Calculated properties

tetragonal YbBrF in P4/nmm, #129 by DFT-r2SCAN -> mean atomic volume 20 Å3/atom
trigonal FeMnNiF₆ in P312, #149 by DFT-PBE -> mean atomic volume 12 Å3/atom
orthorhombic TiO₅S in Cmcm, #63 by r2SCAN+D3 -> mean atomic volume 14 Å3/atom [measured: TiO5S (Pnma): volume 12.95 Å³/atom (298 K, diffraction)]
orthorhombic ScNiTe in Pnma, #62 by DFT-r2SCAN -> mean atomic volume 18 Å3/atom
wurtzite GaN in P63mc, -2.25% biaxial strain in the (0001) plane by GFN1-xTB (tight binding) -> mean atomic volume 13 Å3/atom [measured: unstrained GaN (P63mc): volume 11.52 Å³/atom (diffraction)]
tetragonal SiS₂, -1.5% isotropic strain within the (001) plane by PET-OMat-S (machine-learned potential) -> mean atomic volume 23 Å3/atom [measured: unstrained SiS2 (I-42d): volume 21.34 Å³/atom (diffraction)]
CuPt-ordered GaInAs₂ by PET-OMAD-S (machine-learned potential) -> mean atomic volume 26 Å3/atom
orthorhombic Al₄NiYb in Cmcm, #63 by DFT-r2SCAN -> mean atomic volume 17 Å3/atom
CaCdC2O6 in R-3 by DFT-PBE -> mean atomic volume 12 Å3/atom
La3Y in Pm-3m by DFT-PBE -> mean atomic volume 36 Å3/atom
Pb in Fm-3m by DFT-PBEsol -> mean atomic volume 30 Å3/atom [measured: volume 30.32 Å³/atom (diffraction)]
Sr2CdI6 in P-31m by r2SCAN+rVV10 -> mean atomic volume 42 Å3/atom
trigonal FeLaN₂ in P3₁21, #152 by DFT-r2SCAN -> mean atomic volume 15 Å3/atom
CaF2 in Fm-3m, at 10 GPa by DFT-PBEsol -> mean atomic volume 12 Å3/atom [measured: CaF2 (Fm-3m) at ambient pressure: volume 13.59 Å³/atom (diffraction)]
ScAc3O6 in R3 by DFT-r2SCAN -> mean atomic volume 17 Å3/atom
B1 NbC, +2% isotropic strain within the (001) plane by DFT-PBEsol -> mean atomic volume 11 Å3/atom [measured: unstrained NbC (Fm-3m): volume 11.16 Å³/atom (diffraction)]
beta-SnTe by DFT-PBE -> mean atomic volume 33 Å3/atom [measured: volume 31.11 Å³/atom (diffraction)]
D022 Al₃Ta by DFT-PBEsol -> mean atomic volume 16 Å3/atom [measured: volume 15.75 Å³/atom (293 K, diffraction)]
orthorhombic FeNiBO₄ in Pnma, #62 by DFT-r2SCAN -> mean atomic volume 9 Å3/atom
monoclinic BeLiH₃ in P2₁, #4 by DFT-r2SCAN -> mean atomic volume 9 Å3/atom [measured: BeLiH3 (Pnma): volume 6.30 Å³/atom (diffraction)]
Ta in Im-3m by DFT (LDA) -> mean atomic volume 17 Å3/atom [measured: volume 18.06 Å³/atom (diffraction)]
cubic Al in Fm-3m, #225, pressurized to 3 GPa by DFT-PBEsol -> mean atomic volume 16 Å3/atom [measured: Al (Fm-3m) at ambient pressure: volume 16.41 Å³/atom (diffraction)]
cubic TaIn₃Se₄ in I-43m, #217 by r2SCAN+rVV10 -> mean atomic volume 29 Å3/atom
rhombohedral AlLuGa₂O₆ in R3, #146, -1% [0001] uniaxial strain by SevenNet-l3i5 (machine-learned potential) -> mean atomic volume 10 Å3/atom